Simulation summary

a learned potential, harmonic, at constant volume, on a structure that the potential relaxed and DFT didn't run on Na3VSeS3 (Cc) finished: harmonic heat capacity at 298 K by a learned potential = 183.2 J/(mol K)
PBEsol run on NaNbO2 (P63/mmc, no. 194) finished: absolute entropy at 298.15 K = 65.92 J/(mol K)
PBEsol, harmonic run on NaInGeTe4 (I-4, no. 82), element: In finished: upper bound over lower bound of the lowest phononic bandgap from DFT-PBEsol (taken as 1 without a gap) = 1.07, PBEsol zero-point energy = 20.4 meV per atom, vibrational contribution to the entropy at T = 298 K from DFT-PBEsol = 330.4 J/(mol K), constant-volume heat capacity at 298 K (PBEsol, harmonic approximation) = 169.4 J/(mol K), average In vibrational frequency (PBEsol) = 106 cm-1
PET-OMat, harmonic (on a structure that the potential relaxed and DFT didn't) run on tantalum monohydride (TaH) (P63mc, no. 186), element: H finished: upper edge divided by lower edge of the lowest-frequency gap in the phonon spectrum computed with a machine-learning force field (1 without a gap) = 7.43, EZP (ML potential) = 139.1 meV per atom, harmonic lattice entropy at 298 K from ML force field phonons = 44.0 J/(mol K), harmonic heat capacity at 298 K by a learned potential = 25.8 J/(mol K), H-projected average phonon frequency ⟨ω⟩ (ML potential) = 1385 cm-1
PBEsol, quasi-harmonic to first order, at constant pressure, with the electrons' part, if any run on YNiAl2 (Cmcm, no. 63) finished: constant-pressure heat capacity at 300 K calculated with PBEsol = 93.2 J/(mol K)
PET-OMAD-S (machine-learned potential) run on zinc telluride (ZnTe) finished: linear CTE α_avg (300 K) = 8.358 ×10⁻⁶ K⁻¹, average Grüneisen parameter at 300 K = 0.864, heat capacity at 300 K under constant pressure = 48.36 J/(mol K), absolute entropy at 298.15 K = 81.62 J/(mol K); vs experiment: linear thermal expansion coefficient 8.2 10⁻⁶/K (300 K), Grüneisen parameter 0.07 (zincblende, low-temperature limit, from thermal expansion), heat capacity 51 J/(mol K) (cubic, 300 K), standard entropy 77.8 J/(mol K) (zincblende, 298 K)
PET-OMAD-S (machine-learned potential) run on Ir3Rh (Pm-3m) finished: linear CTE α_avg (300 K) = 6.797 ×10⁻⁶ K⁻¹, average Grüneisen parameter at 300 K = 2.640, heat capacity at 300 K under constant pressure = 96.56 J/(mol K), absolute entropy at 298.15 K = 133.04 J/(mol K); vs experiment: Ir0.75Rh0.25 (alloy, Fm-3m): linear thermal expansion coefficient 7.63 10⁻⁶/K (295 to 403 K, push-rod dilatometry)
PBEsol run on smithsonite (zinc carbonate) (ZnCO3) finished: min. optical phonon freq. at Γ (imag. as negative) = 145.6 cm-1, linear CTE α_avg (300 K) = 11.03 ×10⁻⁶ K⁻¹, average Grüneisen parameter at 300 K = 1.481, heat capacity at 300 K under constant pressure = 79.95 J/(mol K), absolute entropy at 298.15 K = 81.10 J/(mol K); vs experiment: linear thermal expansion coefficient 23.51 10⁻⁶/K (calcite type, along c, 298 K), heat capacity 79.7 J/(mol K) (298 K), standard entropy 82.4 J/(mol K) (298.15 K)